Crystal & Space group & Case & Method & Electronic specific heat coefficient [mJ/(mol K²)] & experimental value \\
\hline
Cr3Ru & P4/mmm & - & PBEsol+DMFT & 22.484 & - \\
Rh₂LaBaGe₂ & P4mm, No. 99 & - & PBEsol+DMFT & 7.854 & - \\
CrTa₅ & P4/mmm, No. 123 & - & PBEsol+DMFT & 20.226 & - \\
AlB2-type VB₂ & P6/mmm, No. 191 & - & PBEsol+DMFT & 3.546 & Sommerfeld coefficient = 3.99 mJ/(mol K²) (from the heat capacity, on a strongly textured, nearly single-crystalline sample) \\
Co₃Mo & P6̄m2, No. 187 & - & PBEsol+DMFT & 35.380 & - \\
InNiMg & I4mm, No. 107 & on the lattice of MgPtIn & PBEsol+DMFT & 3.771 & - \\
Cd2Fe2Ge2N & C2/m & - & PBEsol+DMFT & 8.078 & - \\
TiGd₃O & P4̄m2, No. 115 & - & PBEsol+DMFT & 12.830 & - \\
Ni₈Ru & I4/mmm, No. 139 & - & PBEsol+DMFT & 86.175 & - \\
TaWMo4 & Cmmm & -3% biaxial strain in the (010) plane & PBEsol+DMFT & 7.338 & - \\
Ni₂SmP₂ & Fmmm, No. 69 & - & PBEsol+DMFT & 4.490 & - \\
W₄Ti₂CN₅ & P3m1, No. 156 & - & PBEsol+DMFT & 14.29 & - \\